DFT results

orthorhombic potassium calcium fluoride (Pnma, #62) / r2SCAN meta-GGA / pressure coefficient of the band gap dE_g/dP 116 meV/GPa / theoretical derivative of the band gap with respect to ln V -6.13 eV / theoretical V(∂E_g^dir/∂V) -6.19 eV / modulus of hydrostatic compression 52.8 GPa
Ba2ZnSc(BO3)3 (P-1) / r2SCAN meta-GGA / pressure coefficient of the band gap dE_g/dP 59.6 meV/GPa / theoretical derivative of the band gap with respect to ln V -4.51 eV / theoretical V(∂E_g^dir/∂V) -4.32 eV / modulus of hydrostatic compression 75.7 GPa
CaAl2O(BO3)2 (R32, #155) / r2SCAN meta-GGA / pressure coefficient of the band gap dE_g/dP 31.5 meV/GPa / theoretical derivative of the band gap with respect to ln V -3.36 eV / theoretical V(∂E_g^dir/∂V) -3.45 eV / modulus of hydrostatic compression 107 GPa
CoAsP (P21, #4) / r2SCAN meta-GGA / pressure coefficient of the band gap dE_g/dP -1.5 meV/GPa / theoretical derivative of the band gap with respect to ln V 0.24 eV / theoretical V(∂E_g^dir/∂V) 0.24 eV / modulus of hydrostatic compression 156 GPa
cinnabar-type mercuric selenide / r2SCAN+rVV10 / pressure coefficient of the band gap dE_g/dP -150 meV/GPa / theoretical derivative of the band gap with respect to ln V 3.79 eV / theoretical V(∂E_g^dir/∂V) 3.51 eV / modulus of hydrostatic compression 25.2 GPa; vs lab value: HgSe (F-43m): bulk modulus = 50 GPa
Mg8Mn3O11 (R-3m, #166) / r2SCAN+U / pressure coefficient of the band gap dE_g/dP 28.1 meV/GPa / theoretical derivative of the band gap with respect to ln V -4.62 eV / theoretical V(∂E_g^dir/∂V) -4.66 eV / volume dependence of the magnetic moment, ∂ln m/∂ln V 0.09 / modulus of hydrostatic compression 164 GPa
Ca8AuSb5 (I-4, #82) / r2SCAN+rVV10 / pressure coefficient of the band gap dE_g/dP -16.9 meV/GPa / theoretical derivative of the band gap with respect to ln V 0.70 eV / theoretical V(∂E_g^dir/∂V) 0.56 eV / modulus of hydrostatic compression 41.7 GPa
Nb3Se5Cl7 (P21/m, #11) / r2SCAN+rVV10 / pressure coefficient of the band gap dE_g/dP -75.6 meV/GPa / theoretical derivative of the band gap with respect to ln V 1.25 eV / theoretical V(∂E_g^dir/∂V) 0.85 eV / modulus of hydrostatic compression 16.6 GPa
alpha-vanadia / r2SCAN+rVV10 / pressure coefficient of the band gap dE_g/dP -91.4 meV/GPa / theoretical derivative of the band gap with respect to ln V 4.40 eV / theoretical V(∂E_g^dir/∂V) 2.40 eV / modulus of hydrostatic compression 48.1 GPa; vs lab value: bulk modulus = 50 GPa
GdNbO4 (gadolinium niobate) (I41/a, #88) / r2SCAN meta-GGA / pressure coefficient of the band gap dE_g/dP 0.5 meV/GPa / theoretical derivative of the band gap with respect to ln V -0.06 eV / theoretical V(∂E_g^dir/∂V) -0.81 eV / volume dependence of the magnetic moment, ∂ln m/∂ln V 0.02 / modulus of hydrostatic compression 134 GPa; vs lab value: GdNbO4 (C2/c): bulk modulus = 164 GPa (powder, high-pressure X-ray diffraction)
Ca3YAs3 (P213) / r2SCAN meta-GGA / pressure coefficient of the band gap dE_g/dP -27.7 meV/GPa / theoretical derivative of the band gap with respect to ln V 1.51 eV / theoretical V(∂E_g^dir/∂V) 2.04 eV / modulus of hydrostatic compression 54.6 GPa
BaSr2S3 (P-3m1, #164) / r2SCAN+rVV10 / pressure coefficient of the band gap dE_g/dP -36.3 meV/GPa / theoretical derivative of the band gap with respect to ln V 1.87 eV / theoretical V(∂E_g^dir/∂V) 2.04 eV / modulus of hydrostatic compression 51.4 GPa
C12H8Hg2I4N6 (P-1, #2) / r2SCAN+rVV10 / pressure coefficient of the band gap dE_g/dP -70.0 meV/GPa / theoretical derivative of the band gap with respect to ln V 0.79 eV / theoretical V(∂E_g^dir/∂V) 0.86 eV / modulus of hydrostatic compression 11.2 GPa
YAgO2 (R-3m, #166) / r2SCAN meta-GGA / pressure coefficient of the band gap dE_g/dP 19.7 meV/GPa / theoretical derivative of the band gap with respect to ln V -2.23 eV / theoretical V(∂E_g^dir/∂V) 1.04 eV / modulus of hydrostatic compression 113 GPa
Bi2Se3 (C2/m) / r2SCAN+rVV10 / pressure coefficient of the band gap dE_g/dP -119 meV/GPa / theoretical derivative of the band gap with respect to ln V 2.64 eV / theoretical V(∂E_g^dir/∂V) 3.07 eV / modulus of hydrostatic compression 22.2 GPa; vs lab value: Bi2Se3 (R-3m): bulk modulus = 32.9 GPa (powder, equation-of-state fit)
WO3 (tungstic oxide) (P212121, #19) / r2SCAN meta-GGA / pressure coefficient of the band gap dE_g/dP 80.8 meV/GPa / theoretical derivative of the band gap with respect to ln V -3.33 eV / theoretical V(∂E_g^dir/∂V) -3.42 eV / modulus of hydrostatic compression 41.2 GPa; vs lab value: WO3 (P21/c): bulk modulus = 27 GPa